Calculated properties

Within r2SCAN, CoFe3 (R-3m) is found to have a net magnetic moment μ of 2.45 Bohr magnetons per atom. Experiment gives CoFe3 (phase not stated) a saturation moment per atom of 2.5 μB (approximate peak value of Fe-Co alloys near this composition).
MoTiBr2Cl4 (P2/c) was studied in r²SCAN+U+rVV10, where its E_f equals -1.46 eV/atom.
Within PBE, SrSiF6 (I4/m) is found to have a density of 2.73 g/cm^3, an energy relative to competing phases of -53 meV atom⁻¹ and a cohesive energy of the solid of 5.14 eV/atom.
Within r²SCAN-D4, Cd(pyrazine)(triazine)NbOF5 at +2% strain is found to have a binding energy E_b of adsorbed CO2 of 45.1 kJ mol⁻¹, a binding energy E_b of adsorbed C2H2 of 44.6 kJ mol⁻¹ and a magnitude of the Xe adsorption energy of 30.4 kJ mol⁻¹.
Within PET-OMAD-S (machine-learned potential), delafossite GaCuO2 (R-3m) is found to have a shear modulus (VRH average) of 55.55 GPa, an E_Hill of 149.6 GPa, a C11 of 234.8 GPa, a C12 of 87.75 GPa, a C13 of 102.2 GPa and a C33 of 487.4 GPa.
YOCl (R-3m) was studied in an estimate of Ce³⁺'s light (PBEsol ΔSCF and a learned potential's force constants, scaled to measurement), where its estimated Ce³⁺ 5d→4f emission energy equals 2.92 eV.
Within r²SCAN+U, CuFeO3 (R-3) is found to have a density of 5.70 g/cm^3 and an energy relative to competing phases of 32 meV atom⁻¹.
Within r2SCAN, YAuO2 (R-3m) is found to have a density of 8.00 g/cm^3, an energy relative to competing phases of 60 meV atom⁻¹ and a cohesive energy of the solid of 5.75 eV/atom.